r2SCAN meta-GGA gives β-cadmium diphosphide a volume of 23.4 Å³/atom. Experiment gives it a volume of 23.04 Å³/atom (diffraction).